First-principles data

AlB2As3 in I-4m2, external pressure of 5 GPa / r²SCAN / lowest q = 0 optical phonon frequency ν_opt (minus sign if imaginary) 106.8 cm^-1 / in-plane (⊥ c) lattice thermal conductivity at 300 K 124.1 W/mK
Ca2Ni6SiB in R-3m / r²SCAN / Bader volume averaged over Ca sites 13.0 Å^3 / Bader volume averaged over Ni sites 14.9 Å^3 / Bader volume averaged over Si sites 15.9 Å^3 / Bader volume averaged over B sites 8.6 Å^3
Cs2HgGeCl6 in Fm-3m / r²SCAN+rVV10 shifted to the HSE06 gap / linear absorption coefficient (direct transitions, 589 nm) 0.00 per μm / theoretical maximum power conversion efficiency of a 0.5 μm thick solar cell from direct absorption 8.0 %
MoMnCo2 in P4/mmm / r²SCAN / product of resistivity and electron mean free path along the least favourable axis 12.0 ×10⁻¹⁶ Ω m² / degree of spin polarization of the current 42 %
Y-124 (Y-124) / r²SCAN+rVV10 / bulk modulus B_0 126 GPa; vs experiment: bulk modulus = 108.4 GPa (powder, synchrotron X-ray diffraction in helium at room temperature)
Zr3TiBi2 in Immm / r²SCAN / V/N 22.9 Å³/atom
CaAgScF6 in P42nm / r²SCAN / high-frequency dielectric constant ε_∞ 2.31 / phonon contribution to the static permittivity 4.91 / refractive index 1.52 / birefringence 0.029 / sub-bandgap reflectance 0.042 / electronic polarizability volume 10.0 Å³ per formula unit
film of orthorhombic NiGe(101) on rhombohedral RbLuS2(0001) / r²SCAN+rVV10 (remark: this method failed a lab check: work of separation) / work of separation (WoS) 0.43 J/m^2
Cd2OS in Cmc21 / r²SCAN / modulus of rigidity 15.9 GPa / E 44.7 GPa / Poisson's ratio ν 0.41 / density ρ 5.96 g/cm3 / K 77.2 GPa / universal anisotropy index A^U 2.6
Zr6PtSb2 in P-62m, +2.4% (11-20) biaxial strain / r²SCAN (remark: without LO-TO splitting) / highest optical phonon frequency at Γ 217 cm^-1
film of fcc Al(100) on monoclinic HfO2(111) / r²SCAN+rVV10 / shortest interatomic distance across the interface 1.82 Å / interface dipole 0.818 eV
ZrGaAl2 in I4/mmm / r²SCAN / bulk modulus B_0 111 GPa
CsScH2As2O8 in P21/c / r²SCAN / ⟨q_Bader⟩(Cs) 0.91 e / ⟨q_Bader⟩(Sc) 2.20 e / ⟨q_Bader⟩(H) 0.64 e / ⟨q_Bader⟩(As) 2.85 e / ⟨q_Bader⟩(O) -1.26 e
CuPtGaO4 in Imma, n-type conduction / HSE06+SOC / thermopower S with 1e+18 carriers/cm³ at 300 K -424 μV/K / thermopower S with 1e+19 carriers/cm³ at 300 K -232 μV/K / thermopower S with 1e+20 carriers/cm³ at 300 K -81 μV/K / thermopower S with 1e+21 carriers/cm³ at 300 K -60 μV/K
Mn2Ge in I4/mmm / r²SCAN / Mn 3d orbital occupancy per atom 5.7 / occupied Mn 3d band centre relative to E_F -2.72 eV / Ge 4s orbital occupancy per atom 1.5 / occupied Ge 4s band centre relative to E_F -9.26 eV / Ge 4p orbital occupancy per atom 3.4 / occupied Ge 4p band centre relative to E_F -3.48 eV
yavapaiite-type BaGe(PO4)2, O_i, in the growth regime where the defect forms most readily / r²SCAN with HSE06 band edges (remark: further charges may be stable) / ΔE_f(q = +2) with the Fermi energy at the VBM 2.56 eV / ΔE_f(q = +1) with the Fermi energy at the VBM 1.72 eV / ΔE_f(q = 0) with the Fermi energy at the VBM 3.19 eV / ΔE_f(q = -1) with the Fermi energy at the VBM 6.65 eV / ΔE_f(q = -2) with the Fermi energy at the VBM 9.94 eV